Calculated properties

When the (101) facet of HfZrO₄ (space group I4₁md, tetragonal) (terminated by 2 O over 2 O and Hf₃Zr and, on the other side, terminated by 2 O over 2 O and HfZr₃) is calculated with r²SCAN, the mean surface energy is 1.31 J/m², the filled surface states above valence top is 0.55 eV and the mean tensile surface stress averaged over directions is 4.8 N/m.
When trigonal RbCoTc₂O₈ (space group P3̄, trigonal) is calculated with r²SCAN, the Curie temperature is 119 K, the mean field temperature is 247 K, the Curie Weiss temperature is 247 K and the magnon bandwidth is 96 meV.
We ran r²SCAN with HSE06 band edges on Na vacancy in Na2CaZrSi2O7F2 (space group P21/c) (site 4e at 0.11 0.07 0.12) (remark: further charges may be stable) and found that its transition level above valence band (0/-1) is 2.01 eV and its transition level below conduction band (0/-1) is 4.72 eV.
We ran PBEsol+DMFT on Ir3Ni (space group R-3m) and found that its largest lasting moment of a d shell in the paramagnet is 0.162 μB, its largest instantaneous moment of a d shell is 1.041 μB and its mass enhancement of the quasiparticles is 1.229.
We ran r²SCAN+rVV10 on ZrO₂(101) (P4₂/nmc) on an Ir(111) (Fm3̄m) substrate (remark: an idealized interface; this method failed its lab check) and found that its inverse interface capacitance with frozen ions is -0.3 m²/F and its added equivalent oxide thickness with frozen ions is -0.1 Å.
We ran r²SCAN+rVV10 on Pt₃Ge(112) (I4/mcm) on a TmOI(001) (P4/nmm) substrate and found that its shortest distance across is 2.67 Å and its interface dipole is 1.15 eV.
We ran r²SCAN on Pb2MnSbO8 (space group C2/m) and found that its field gradient Vzz (Pb) is -6.19 ×10²¹ V/m², its field gradient's asymmetry (Pb) is 0.81, its field gradient Vzz (Mn) is 3.29 ×10²¹ V/m², its field gradient's asymmetry (Mn) is 0.64, its quadrupole coupling size (Mn) is 26.2 MHz and its highest NQR line (Mn) is 7.37 MHz.
When La2MgZrO6 (space group R-3) is calculated with r²SCAN, the energy above hull is 24 meV/atom, the cohesive energy is 6.81 eV/atom and the density is 6.16 g/cm³.
When Cr3Co6NiH10 (space group C2/m) is calculated with r²SCAN, the net magnetic moment is 0.00 μB/atom.
We ran r²SCAN+rVV10 on orthorhombic RbSrCl₃ (space group Pnma, orthorhombic) and found that its vibrational free energy (50 K) is 20 meV/atom, its vibrational free energy (100 K) is 12 meV/atom, its vibrational free energy (200 K) is -17 meV/atom, its vibrational free energy (298 K) is -57 meV/atom, its vibrational free energy (600 K) is -226 meV/atom and its vibrational free energy (1000 K) is -510 meV/atom.
When a helium interstitial defect (Heᵢ) in orthorhombic ZrVIr (space group Amm2, orthorhombic) is calculated with r²SCAN (remark: in a cell of 12 atoms), the binding energy of one added He atom is -2.77 eV and the volume that one added He atom takes up is 4.6 Å³.
When tetragonal EuHCl (space group P4/nmm, tetragonal) (ε = +1% along [110], all other strain components zero) is calculated with HSE, the largest spin moment on one atom is 6.819 μB.
When W4VB6 (space group Cmmm) is calculated with rev-vdW-DF2 (remark: doubtful: it includes the strain energy of another functional's geometry), the formation energy is -0.46 eV/atom.
When pyrite-type MgTe₂ (space group Pa3̄, cubic) is calculated with r²SCAN+rVV10, the density is 5.31 g/cm³, the energy above competing phases is -27 meV/atom and the cohesive energy is 2.97 eV/atom.
We ran r²SCAN+rVV10 on the (112̄0) facet of rhombohedral PbSnO₃ (space group R3̄, rhombohedral) (10.9 Å slab) and found that its computed band gap is 3.06 eV. Measurements on bulk PbSnO3 (Fd-3m) find a band gap of 2.8 eV (powder, UV-vis diffuse reflectance).
We ran r²SCAN on Nb2Mn3Si (space group P63/mmc) and found that its mean energy of a set of vacancies is 2.67 eV.